Measured properties

C2H3O3N (P-1, 36 atoms per cell, 150 K, diffraction) was studied experimentally, and its conventional cell volume equals 330.3 Å³.

As measured, Sr2Ga2S5 (Pbca, 72 atoms per cell, diffraction) is found to have a conventional cell volume of 1685 Å³.

As measured, K2CeF6 (hexagonal, P-62m, Z = 1) is found to have a conventional cell volume of 136.6 Å³.

As measured, BaNa2V2CuO8 (C2/c, Z = 4, diffraction) is found to have a conventional cell volume of 752.9 Å³.

As measured, TaCr2 (C14, P63/mmc, Z = 4) is found to have a conventional cell volume of 168.8 Å³.

CeMgSn2 (I-42m, 32 atoms per cell, single crystal, single-crystal X-ray diffraction) was studied experimentally, and its conventional cell volume equals 845.4 Å³.

CsB3H8 (Ama2, 48 atoms per cell, diffraction) was studied experimentally, and its conventional cell volume equals 571.5 Å³.

C16H10CdCl2N10S2 (P-1, Z = 1, 298 K, diffraction) was studied experimentally, and its conventional cell volume equals 536.5 Å³.

As measured, Pr3MoO7 (P212121, 44 atoms per cell, 293 K, diffraction) is found to have a conventional cell volume of 625.1 Å³.

As measured, Be2C (CaF2 type, Fm-3m, 12 atoms per cell) is found to have a conventional cell volume of 81.75 Å³.

C21H17ClFN3O2 (P1, Z = 1, 100 K, diffraction) was studied experimentally, and its conventional cell volume equals 461.9 Å³.

CaSiO3 (P21/c, 60 atoms per cell, diffraction) was studied experimentally, and its conventional cell volume equals 785.5 Å³.

MgH12SO9 (R3, hexagonal axes, 69 atoms per cell, diffraction) was studied experimentally, and its conventional cell volume equals 607.7 Å³.

Hf2K(PO4)3 (rhombohedral, R-3c, hexagonal axes, 108 atoms per cell) was studied experimentally, and its conventional cell volume equals 1547 Å³.

HgPr (CsCl type, Pm-3m, Z = 1, 298 K) was studied experimentally, and its conventional cell volume equals 54.83 Å³.

C9H9CuNO2S (P-1, 46 atoms per cell, 120 K, diffraction) was studied experimentally, and its conventional cell volume equals 458 Å³.

As measured, TiZn2O4 (H1_1 (spinel type), Fd-3m, 56 atoms per cell, diffraction) is found to have a conventional cell volume of 603.4 Å³.

As measured, Bi13O20 (I23, 66 atoms per cell, diffraction) is found to have a conventional cell volume of 1077 Å³.

As measured, Ag2F (CdI2 type, P-3m1, Z = 1) is found to have a conventional cell volume of 44.66 Å³.

K2Cr3Cl2F6 (P21/c, 26 atoms per cell, 293 K, diffraction) was studied experimentally, and its conventional cell volume equals 452.6 Å³.

As measured, HgIn2Se4 (defect chalcopyrite, I-4, Z = 2, 298 K) is found to have a conventional cell volume of 386.8 Å³.

As measured, SrS (Fm-3m, 8 atoms per cell) is found to have a conventional cell volume of 217.6 Å³.

K (bcc, Im-3m, 2 atoms per cell) was studied experimentally, and its conventional cell volume equals 143.9 Å³.

As measured, Cu9S5 (digenite, R-3m, hexagonal axes, 42 atoms per cell) is found to have a conventional cell volume of 638.8 Å³.

KTa3CuO9 (Pnc2, 56 atoms per cell, diffraction) was studied experimentally, and its conventional cell volume equals 689.5 Å³.

As measured, Fe3P4H12O20 (P21/c, 78 atoms per cell, diffraction) is found to have a conventional cell volume of 749.5 Å³.

HoH2 (Fm-3m, 12 atoms per cell) was studied experimentally, and its conventional cell volume equals 137.8 Å³.

As measured, CeRhSi2 (orthorhombic CeNiSi2-type, Cmcm, 16 atoms per cell, Cmcm setting, powder XRD refinement) is found to have a conventional cell volume of 298 Å³.

As measured, EuS (Fm-3m, 8 atoms per cell, powder XRD) is found to have a conventional cell volume of 212 Å³.

Y3B7W (Cmcm, 44 atoms per cell, diffraction) was studied experimentally, and its conventional cell volume equals 524 Å³.

As measured, C3H15PN6S (P63, 52 atoms per cell, 100 K, diffraction) is found to have a conventional cell volume of 512.3 Å³.

La2C3 (Pu2C3 type, I-43d, Z = 8) was studied experimentally, and its conventional cell volume equals 685.7 Å³.